beta-LiAl, +1% biaxial strain in the (001) plane / DFT-PBEsol (remark: doubtful) / resistivity from phonons at 300 K (in the basal plane): 30.59 μΩ cm / resistivity from phonons at 300 K (along c): 37.96 μΩ cm; vs experiment: unstrained LiAl (Fd-3m): resistivity 27 μΩ cm (295 K); unstrained LiAl (NaTl type, Fd-3m): resistivity 10 μΩ cm (approximate value)
K3WO3(PO4) (C2/m) / hybrid DFT (HSE06) / calculated band gap: 5.85 eV
Ac2Ni2O5 (Pmmm) / r²SCAN+U / density: 9.05 g/cm³ / energy above competing phases: 107 meV/atom / states at Fermi level: 0.06 per eV per atom
CaBeF4 (P6222) / DFT-PBE / formation energy: -3.59 eV/atom
Mo₂As₃P (Cm) / DFT (r2SCAN) / density: 7.59 g/cm³ / energy above competing phases: 40 meV/atom / cohesive energy: 4.21 eV/atom / states at Fermi level: 0.26 per eV per atom
NbSiC₂ (P3m1) / DFT-PBEsol / formation energy: 0.14 eV/atom
K2PdCl4 (P4/mmm) / r²SCAN+rVV10 / density: 2.76 g/cm³ / energy above competing phases: -47 meV/atom / cohesive energy: 3.31 eV/atom; vs experiment: density 2.67 g/cm³ (flotation)
YBC (Cmcm) / DFT-PBE / formation energy: -0.44 eV/atom